TiMnH in P4/nmm; DFT (r2SCAN); volume per atom: 10.7 Å3/atom
Sr6Ca5 in No. 71; DFT (r2SCAN); volume per atom: 51.2 Å3/atom
LiCuO in No. 139; hybrid DFT (HSE06); volume per atom: 11.4 Å3/atom; vs experimental value: volume = 11.50 Å³/atom (diffraction)
Y6MnSn2S14 in P3; DFT (r2SCAN); volume per atom: 22.1 Å3/atom
Be2PoTe in Pna21; HSE06+D3; volume per atom: 22.4 Å3/atom
stannite Cu2ZnSiTe4 in I-42m, -1.5% uniaxial strain along [110]; hybrid DFT (HSE06); volume per atom: 26.6 Å3/atom
La2NiZnC in No. 123; HSEsol+SOC; volume per atom: 20.6 Å3/atom
Hf3SeS in No. 63; DFT (PBEsol); volume per atom: 19.4 Å3/atom
MgTe in F-43m; DFT (PBEsol); volume per atom: 33.4 Å3/atom; vs experimental value: MgTe (P63mc): volume = 32.42 Å³/atom (diffraction)
GaInPSb in I212121; DFT (r2SCAN); volume per atom: 27.1 Å3/atom
La2PtAu in No. 26; PET-OMat-S (machine-learned potential); volume per atom: 26.7 Å3/atom
Na2BiNi2O6 in No. 12; r2SCAN+U; volume per atom: 12.2 Å3/atom